DFT results

Experimentally, unstrained Ba2N (R-3m) has a volume of 35.03 Å³/atom (293 K, diffraction).
Q: What does r²SCAN give for Ba₂N [R3̄m, #166] (+2.4% biaxial strain parallel to (0001))?
A: The cell volume per atom is 37.1 Å3/atom.

Task: estimate the GGA-PBE result for ReC2 [P63/mmc].
Answer: heat of formation 1.32 eV per atom

Task: estimate the GGA-PBEsol result for Pb(Sn) (next to 6 Au) in Au₅InSn₆ [C2/m, #12] (doped with 16.7% lead).
Answer: density of states N(E) averaged over approximately EF ± 0.4 eV 0.400 states/eV per atom

Experiment gives NbTe4 (P4/mcc) a volume of 27.67 Å³/atom (diffraction).
Q: What does optB86b-vdW give for NbTe₄ [P4/mcc, #124]?
A: The cell volume per atom is 29.4 Å3/atom.

Task: estimate the r2SCAN, of the electrons alone result for KSbS2 [C2/c].
Answer: refractive index (RI) 2.252

Task: estimate the r2SCAN+rVV10 result for BeB₂CN₄ [Cm, #8].
Answer: electron effective mass 0.85 mₑ

Q: What does r²SCAN give for In₂Ti₅N₄ [P3̄m1, #164]?
A: The cell volume per atom is 12.4 Å3/atom.

Q: What does a test of r2SCAN+U's magnetic order (no splitting calculated) give for K₂Co₃V₂O₈(OH)₂ [C2/m, #12]?
A: The mean AM spin splitting at the HSE06 level is 0.000 eV.